Simulation summary

compound, symmetry, system, expt., functional, magnetic moment [μB/atom]
Cl6 Fe2 H1, P-1, -, -, r²SCAN+U+rVV10, 0.11
Cr1 Rb1 Se2, R-3m, lattice parameters set to CsCrSe2 values, -, r²SCAN, 0.75
Co1 Cu2 Pt2, P-3m1, -, -, GGA-PBEsol, 0.44
Ir1 O4 Sn1, P2_1/c, -, -, r²SCAN, 0.00
TiNiSi-type MnCoGe, -, -, "saturation moment per atom = 1.29 μB (polycrystal, 2 K, magnetometry to 7 T)", DFT-LDA, 1.11
Cl6 La1 Pu1 Rb1, P-31c, -, -, r²SCAN+rVV10, 0.67
Ag1 Au1 Mn1 O4, Imma, -, -, r²SCAN+U, 0.00
Mo1 S5 Se3 V3, P3m1, -, -, r²SCAN, 0.24